First-principles data

Task: estimate the DFT-r2SCAN result for B2NP (space group P-4m2) (+1% biaxial strain in the (001) plane).
Answer: lowest optical-branch frequency at the BZ center (negative for an imaginary mode) 423.5 1/cm, average κL at 300 K 66.99 W/m-K, basal-plane (⊥ c) lattice thermal conductivity at T = 300 K 67.32 W/m-K, lattice contribution to the c-axis thermal conductivity at 300 K 66.32 W/m-K and isotopically pure lattice thermal conductivity κ_pure at 300 K, averaged over x, y and z 70.28 W/m-K

Q: What does DFT-r2SCAN give for Ti5PtSb3 (space group P63/mcm)?
A: The plasma energy ħω_p is 2.42 eV, the root mean square (RMS) electron velocity on the Fermi surface is 2.67 ×10⁵ m/s, the bulk resistivity × electron mean free path is 23.8 ×10⁻¹⁶ Ω m², the minimum unscreened plasma frequency is 2.10 eV, the ωp,max is 2.95 eV and the product of bulk resistivity and mean free path (ρ0λ) along the optimal axis is 16.0 ×10⁻¹⁶ Ω m².

Task: estimate the r²SCAN+rVV10 result for InPO4·H2O (space group P-1).
Answer: calculated energy band gap 4.33 eV

Task: estimate the r²SCAN+rVV10 and r²SCAN result for BaIn2Se2S2 (space group Cccm).
Answer: centre of the most intense infrared absorption band 174 1/cm, IIR of the strongest band 299 km/mol, total IR intensity 1714 km/mol and frequency of the highest polar LO mode 328 1/cm

Q: What does DFT-r2SCAN give for Sr2AsI (space group R-3m)?
A: The lowest optical-branch frequency at the BZ center (negative for an imaginary mode) is 57.09 1/cm.

Q: What does HSE06+SOC give for mobile holes (h⁺) in Ba4AgSb3O12 (space group Im-3m)?
A: The S (900 K, doping 1e+18 cm⁻³) is 721 μV/K, the S (900 K, doping 1e+19 cm⁻³) is 536 μV/K, the S (900 K, doping 1e+20 cm⁻³) is 340 μV/K and the S (900 K, doping 1e+21 cm⁻³) is 157 μV/K.

Task: estimate the LAK result for CuAu-ordered copper indium sulfide (space group P-4m2).
Answer: average volume per atom 22.2 Å^3/atom
Experiment gives CuInS2 (I-42d) a volume of 21.04 Å³/atom (diffraction).

Task: estimate the DFT-r2SCAN result for Co2Pd2Fe (space group I4mm) (remark: doubtful: it relaxed to a cell whose proportions differ from the given one's by over 8%).
Answer: average volume per atom 12.9 Å^3/atom

Q: What does DFT-HSE06 give for RbSnVCl6 (space group P312)?
A: The calculated energy band gap is 1.80 eV.

Task: estimate the DFT-r2SCAN result for YCr2Al20 (space group Fd-3m).
Answer: Y 4d PDOS at EF (states/eV/Y atom) 0.55, Cr 3d PDOS at EF (states/eV/Cr atom) 0.93 and Al 3p PDOS at EF (states/eV/Al atom) 0.23

Q: What does DFT-HSE06 give for a F_{O} center in Li4TaNb3O12 (space group R3) (site multiplicity 9, Wyckoff letter b, coordinates 0.01, 0.38, 0.47) (remark: further charges may be stable)?
A: The zero-phonon transition energy for hole capture by the q = 0 defect is 4.31 eV, the relaxation energy for hole capture in charge state 0 is 0.96 eV, the average phonon energy for hole capture in charge state 0 is 89 meV, the lower limit of the Huang-Rhys parameter for hole capture at q = 0 is 10.8, the classical hole capture barrier (q = 0) is 2.92 eV and the peak photon energy emitted if hole capture by the 0 charge state is radiative is 3.35 eV.

Q: What does r²SCAN+rVV10 give for ScNbOSe3 (space group P-1) (remark: the magnetic order is undecided)?
A: The max. atomic moment is 0.56 μB, the magnetization is 0.09 T, the modulus of the electron spin polarization P(EF) is 53 % and the energy change from FM to the most stable non-FM ordering is 0.0 meV per magnetic atom.

Task: estimate the DFT-r2SCAN result for Ca2Cu2AsSb (space group P-6m2) (+2.4% biaxial strain in the (10-10) plane, other dimensions held).
Answer: lowest optical-branch frequency at the BZ center (negative for an imaginary mode) 64.59 1/cm

Task: estimate the optB88-vdW result for TaCoAl5 (space group P4/mmm).
Answer: calculated energy band gap 0.00 eV

Task: estimate the PET-OMat-S (machine-learned potential) result for ordered ScTe0.5S0.5 (space group R3m).
Answer: average volume per atom 21.3 Å^3/atom

Q: What does r²SCAN+rVV10 give for a self-trapped hole polaron in Pt2SnS6 (space group C2/m) (remark: no self-trapped carrier was found)?
A: The E_trap is 0.00 eV.